DFT results

ZnAlAsSe (space group R3m) by r2SCAN → band-gap shift per unit pressure 67.1 meV/GPa, calculated change in band gap per unit volumetric strain -4.69 eV, calculated hydrostatic deformation potential of the lowest direct gap (dE/d ln V) -4.69 eV, bulk modulus 69.9 GPa
monoclinic ZrTeS2 (space group No. 11) by r2SCAN+rVV10 → band-gap shift per unit pressure -138 meV/GPa, calculated change in band gap per unit volumetric strain 4.82 eV, calculated hydrostatic deformation potential of the lowest direct gap (dE/d ln V) 2.85 eV, bulk modulus 35.0 GPa
triclinic C4H6Ag2F6O7S2 (space group No. 2) by r2SCAN+rVV10 → band-gap shift per unit pressure 24.2 meV/GPa, calculated change in band gap per unit volumetric strain -0.44 eV, calculated hydrostatic deformation potential of the lowest direct gap (dE/d ln V) -0.20 eV, bulk modulus 18.1 GPa
orthorhombic RuGd3O7 (space group No. 63) by r2SCAN → band-gap shift per unit pressure -5.6 meV/GPa, calculated change in band gap per unit volumetric strain 0.80 eV, calculated hydrostatic deformation potential of the lowest direct gap (dE/d ln V) 0.78 eV, log-log slope of magnetic moment versus volume 0.03, bulk modulus 143 GPa
orthorhombic C7H6CuN4 (space group No. 63) by r2SCAN+rVV10 → band-gap shift per unit pressure 2.1 meV/GPa, calculated change in band gap per unit volumetric strain -0.05 eV, calculated hydrostatic deformation potential of the lowest direct gap (dE/d ln V) -0.05 eV, log-log slope of magnetic moment versus volume 0.04, bulk modulus 21.6 GPa
orthorhombic V4Bi3LaO16 (space group No. 21) by r2SCAN → band-gap shift per unit pressure -30.6 meV/GPa, calculated change in band gap per unit volumetric strain 3.61 eV, bulk modulus 118 GPa
MgV4O8 (space group Pm) by r2SCAN+U → band-gap shift per unit pressure 17.8 meV/GPa, calculated change in band gap per unit volumetric strain -2.07 eV, calculated hydrostatic deformation potential of the lowest direct gap (dE/d ln V) -0.59 eV, log-log slope of magnetic moment versus volume 0.13, bulk modulus 116 GPa
triclinic Bi7La2O14 (space group No. 1) by r2SCAN+rVV10 → band-gap shift per unit pressure -13.2 meV/GPa, calculated change in band gap per unit volumetric strain 0.52 eV, calculated hydrostatic deformation potential of the lowest direct gap (dE/d ln V) 0.83 eV, bulk modulus 39.6 GPa
Zn2In2Se5 (space group R3m) by r2SCAN+rVV10 → band-gap shift per unit pressure 88.3 meV/GPa, calculated change in band gap per unit volumetric strain -4.57 eV, calculated hydrostatic deformation potential of the lowest direct gap (dE/d ln V) -4.57 eV, bulk modulus 51.7 GPa
monoclinic C3HClS3 (space group No. 14) by r2SCAN+rVV10 → band-gap shift per unit pressure -53.4 meV/GPa, calculated change in band gap per unit volumetric strain 0.63 eV, calculated hydrostatic deformation potential of the lowest direct gap (dE/d ln V) 0.06 eV, bulk modulus 11.8 GPa
hexagonal lanthanum oxide (space group No. 164) by r2SCAN → band-gap shift per unit pressure 3.6 meV/GPa, calculated change in band gap per unit volumetric strain -0.41 eV, calculated hydrostatic deformation potential of the lowest direct gap (dE/d ln V) -0.06 eV, bulk modulus 116 GPa [expt.: bulk modulus = 113 GPa (powder, high-pressure equation of state)]
tetragonal OsNa3H7 (space group No. 136) by r2SCAN → band-gap shift per unit pressure 41.3 meV/GPa, calculated change in band gap per unit volumetric strain -1.30 eV, calculated hydrostatic deformation potential of the lowest direct gap (dE/d ln V) -1.30 eV, bulk modulus 31.5 GPa
Ca3PN (space group Pm-3m) by r2SCAN → band-gap shift per unit pressure -25.0 meV/GPa, calculated change in band gap per unit volumetric strain 1.72 eV, calculated hydrostatic deformation potential of the lowest direct gap (dE/d ln V) 1.72 eV, bulk modulus 68.7 GPa
orthorhombic C4H14F5N2Sc (space group No. 72) by r2SCAN+rVV10 → band-gap shift per unit pressure -48.3 meV/GPa, calculated change in band gap per unit volumetric strain 1.47 eV, calculated hydrostatic deformation potential of the lowest direct gap (dE/d ln V) 1.36 eV, bulk modulus 30.5 GPa
rhombohedral WZr3Ca3N8 (space group No. 166) by r2SCAN → band-gap shift per unit pressure -6.5 meV/GPa, calculated change in band gap per unit volumetric strain 1.08 eV, calculated hydrostatic deformation potential of the lowest direct gap (dE/d ln V) 1.08 eV, bulk modulus 166 GPa
perovskite bismuth indate (space group No. 33) by r2SCAN → band-gap shift per unit pressure -5.6 meV/GPa, calculated change in band gap per unit volumetric strain 0.54 eV, bulk modulus 98.2 GPa